* Cs2NaGdH2F4 (space group P-3m1, trigonal): an estimate of Ce³⁺'s light (r²SCAN+U ΔSCF and a learned potential's force constants, scaled to measurement) estimated photon energy of 5d → 4f emission from trivalent cerium 1.98 eV
* RaCaSiO4 (space group Pnma, orthorhombic): an estimate of Ce³⁺'s light (PBEsol ΔSCF and a learned potential's force constants, scaled to measurement) estimated photon energy of 5d → 4f emission from trivalent cerium 2.93 eV
* Y3AlO6 (space group Cmc21): an estimate of Ce³⁺'s light (r²SCAN+U ΔSCF and a learned potential's force constants, scaled to measurement) estimated photon energy of 5d → 4f emission from trivalent cerium 2.66 eV
* KGd3O2NI3 (space group C2/m, monoclinic), site: Gd3: an estimate of Ce³⁺'s light (PBEsol ΔSCF and a learned potential's force constants, scaled to measurement) estimated photon energy of 5d → 4f emission from trivalent cerium 2.42 eV